Crystal	Space group	Case	Theory	Remark	Result	measured
PtMg	#123	spin polarization neglected	r2SCAN meta-GGA	-	bulk modulus 138 GPa	-
CsYbCl3	Pm-3m	-	HSE06 hybrid DFT	-	calculated least direct gap 3.10 eV	-
AlCuCoTi	#99	-	DFT (PBEsol)	-	lowest optical phonon at the zone centre (negative if imaginary) 149.4 cm⁻¹	-
VCs$_{3}$O$_{4}$	#59	-	DFT (PBE)	-	net magnetic moment 0.00 μB/atom	-
MoTe2, doped with 10^20.6 cm⁻³ Nb, grown at 800 °C with anion share 0.6	-	-	VASP (PBEsol with hybrid band edges)	an upper limit	log10 of the compensating charge per cm³ 12	-
B2 IrY	-	-	LAK	-	volume 20.7 Å³/atom	volume 19.65 Å³/atom (diffraction)
CuCaO$_{2}$	#123	-	PBE+D3	-	density of states within about 0.2 eV of the Fermi level 0.179 states/eV per atom; mean Fermi velocity 6.612 10⁵ m/s	-
ZrMoN2	P-3m1	+0.5% biaxial strain in the (0001) plane	DFT (PBEsol)	-	calculated band gap 0.00 eV	-
VFe$_{2}$O$_{5}$	#91	-	r2SCAN+U	-	density 4.08 g/cm³; energy above competing phases 55 meV/atom	-
GeIn2Te4	R3m	sheet, 1 layer	DFT-LDA	-	cleavage energy 0.27 J/m2	-
B2 AlNi	#221	pressure: 7.5 GPa	PET-OMAD-S (machine-learned potential)	-	bulk modulus 190 GPa	AlNi (Pm-3m) at ambient pressure: bulk modulus 166 GPa
NiPdCoFe$_{3}$	#38	-	DFT-LDA	-	density of states within about 0.2 eV of the Fermi level 0.941 states/eV per atom; spin polarisation near the Fermi level -27.52 %; largest spin moment on one atom 2.648 μB	-
KF·2H$_{2}$O	#26	-	HSE06 hybrid DFT	-	calculated least direct gap 7.48 eV	-
vysotskite (PdS)	P42/m	-	r2SCAN+rVV10	-	density 6.69 g/cm³; energy above competing phases -128 meV/atom; cohesive energy 4.23 eV/atom	density 6.6 g/cm³ (tetragonal, 298.15 K), cohesive energy 3.8 eV per atom
VMnBiO$_{5}$	#2	-	r2SCAN+rVV10	-	density 6.02 g/cm³; energy above competing phases 5 meV/atom; cohesive energy 5.29 eV/atom	-
Hf2W2SiH5	P4/nmm	-	r2SCAN meta-GGA	-	density 12.82 g/cm³; energy above competing phases 48 meV/atom; cohesive energy 4.82 eV/atom; states at Fermi level 0.15 per eV per atom	-
Pt$_{3}$BaP	#129	-	r2SCAN meta-GGA	-	net magnetic moment 0.00 μB/atom	-
Zr5Sn3P	P63/mcm	-	DFT-LDA	-	density 7.76 g/cm³; states at Fermi level 0.43 per eV per atom	-
HfLi$_{2}$TeO$_{6}$	#146	-	PBEsol, at 300 K with vibrations	-	volume at 300 K with vibrations by PBEsol 10.80 Å³ per atom	-
LiSbF$_{6}$	#148	-	r2SCAN meta-GGA	-	electronic permittivity 2.03; lowest optical vibration 103 cm⁻¹; highest vibration at Γ, with the longitudinal shift 700 cm⁻¹; frequency of Li in step with its own copies 336 cm⁻¹	-
Al$_{3}$PAs$_{2}$	#156	+1% biaxial strain parallel to (10$\bar{1}$0)	DFT (PBEsol)	without LO-TO splitting	highest zone-center phonon frequency 418 cm-1	-
PdV$_{4}$Nb$_{3}$	#229	-	DFT-LDA	-	formation energy -0.06 eV/atom	-
anti-Ruddlesden-Popper Ca$_{4}$P$_{2}$O	-	-	r2SCAN, of the electrons alone, at long wavelengths	-	birefringence 0.087; refractive index 2.550	-
BaNi12Be6	R-3m	(40-41) surface, no spin	r2SCAN meta-GGA	-	surface energy 2.03 J/m2	-